Computed values

BEEF-vdW run on ScPt6Zn (#123) finished: volume per atom = 16 Å³ per atom
HSE06+D3 run on AsS3F (#7) finished: volume per atom = 25 Å³ per atom
HISS run on W2Ta (#63) finished: volume per atom = 16 Å³ per atom
r2SCAN+rVV10 run on Ru2GeSn (P4/mmm) finished: volume per atom = 15 Å³ per atom
r2SCAN+U run on Pr3MoO7 (#19) finished: volume per atom = 15 Å³ per atom; vs experiment: volume = 14.21 Å³/atom (293 K, diffraction)
MACE-MPA-0 (machine-learned potential) run on NiPd2Si4 (C2/m) finished: volume per atom = 15 Å³ per atom
PET-OMAD-S+D3(BJ) (machine-learned potential) run on SnBr2I2 (C2/c), at 2 GPa finished: volume per atom = 32 Å³ per atom
r²SCAN run on SrSn(PO4)2 (#147) finished: volume per atom = 13 Å³ per atom; vs experiment: SrSn(PO4)2 (C2/c): volume = 13.23 Å³/atom (293 K, diffraction)
r²SCAN run on LaYPdAg (#38) finished: volume per atom = 25 Å³ per atom
r2SCAN+rVV10 run on C10H9NO (P21) finished: volume per atom = 9 Å³ per atom; vs experiment: volume = 10.08 Å³/atom (293 K, diffraction)
r²SCAN run on Ag16In8B8SeS31 (#1) finished: volume per atom = 20 Å³ per atom
GGA-PBEsol run on Li2MgGeTe4 (#82) finished: volume per atom = 31 Å³ per atom
r²SCAN run on SrCu2Se4 (#88), (001) biaxial strain, ε = +2.4% finished: volume per atom = 25 Å³ per atom
r²SCAN run on Y2PdPt (#26) finished: volume per atom = 22 Å³ per atom
SOGGA run on ordered SnS0.25Se0.75 (#65) finished: volume per atom = 25 Å³ per atom
r2SCAN+rVV10 run on Gd4Te7 (P2) finished: volume per atom = 30 Å³ per atom
HSE run on W2CrMn (Fm-3m) (remark: doubtful: a missing or small moment may come from starting with too little spin, or none) finished: volume per atom = 13 Å³ per atom
AM05 run on copper diphosphide (#14) finished: volume per atom = 16 Å³ per atom; vs experiment: volume = 16.14 Å³/atom (diffraction)
r2SCAN+SOC run on BaOsO3 (Pm-3m) finished: volume per atom = 13 Å³ per atom
r2SCAN+rVV10 run on MgSn4Te5 (R-3m) finished: volume per atom = 31 Å³ per atom
TM run on InAlMo2O8 (#164) finished: volume per atom = 16 Å³ per atom
r2SCAN+rVV10 run on Au3SnSb3 (#2) finished: volume per atom = 25 Å³ per atom
HSE run on normal spinel magnesium orthostannate finished: volume per atom = 11 Å³ per atom
r2SCAN+rVV10 run on Sb3AsO6 (Pc) finished: volume per atom = 17 Å³ per atom